At the r2SCAN level, Sm2Bi4O9 (P21212) shows a volume per atom of 17 Å3/atom.

According to r²SCAN+rVV10, tetragonal Cs2AuScI6 (P4/mmm) has a volume per atom of 40 Å3/atom.

According to r2SCAN, wurtzite SiGe (P63mc) (+2.4% biaxial strain in the (0001) plane) has a volume per atom of 22 Å3/atom.

According to rVV10, hexagonal RuVN2 (P-6m2) has a volume per atom of 10 Å3/atom.

At the PBE level, trigonal Cs2TiF6 (P-3m1) shows a volume per atom of 20 Å3/atom. Experiment gives it a volume of 18.59 Å³/atom (295 K, diffraction).

At the r2SCAN level, orthorhombic ScZrSi2 (Amm2) shows a volume per atom of 18 Å3/atom.

At the EAM (force field) level, L1₁-ordered PtCu (+3% uniaxial strain along [0001]) shows a volume per atom of 13 Å3/atom.

According to BLYP, CaZn2P2 (P-3m1) has a volume per atom of 20 Å3/atom. Experimentally, it has a volume of 19.31 Å³/atom (diffraction).